First-principles data

Formula & Symmetry & Case & Functional & Result & experiment \\
\hline
bilayer with PdS2 on top of PtTe2 & - & - & r2SCAN+rVV10 & interface binding energy 16.0 meV/Å²; interlayer distance 3.37 Å; interface dipole (ID) -0.00171 eV & - \\
Y12Ru6Bi & Im-3 & - & r2SCAN meta-GGA & ΔHf -0.35 eV per atom & - \\
RbMgInP2 & C2/m & - & r2SCAN+rVV10 & Mg–P nearest-neighbor distance 2.54 Å; In–P nearest-neighbor distance 2.55 Å; Rb–P nearest-neighbor distance 3.38 Å & - \\
ZnInAlTe3Se & P1 & electron transport & r2SCAN + SOC & Seebeck coefficient (1e+18 cm⁻³ doping, 900 K) -622 μV K⁻¹; Seebeck coefficient (1e+19 cm⁻³ doping, 900 K) -425 μV K⁻¹; Seebeck coefficient (1e+20 cm⁻³ doping, 900 K) -241 μV K⁻¹; Seebeck coefficient (1e+21 cm⁻³ doping, 900 K) -98 μV K⁻¹ & - \\
BaRh2Sn2 & I4/mmm & - & HSE06 hybrid DFT & volume per atom 24.1 Å^3/atom & - \\
Li3DyAs2 & P-3m1 & - & r2SCAN meta-GGA & ΔHf -1.16 eV per atom & - \\
SiO2 & I-4 & - & r2SCAN meta-GGA & volume per atom 15.9 Å^3/atom & SiO2 (P3221): volume 12.58 Å³/atom (298 K, diffraction) \\
Pt3Ge & C2/m & - & r2SCAN meta-GGA & DOS at EF with SOC 0.13 per eV per atom & - \\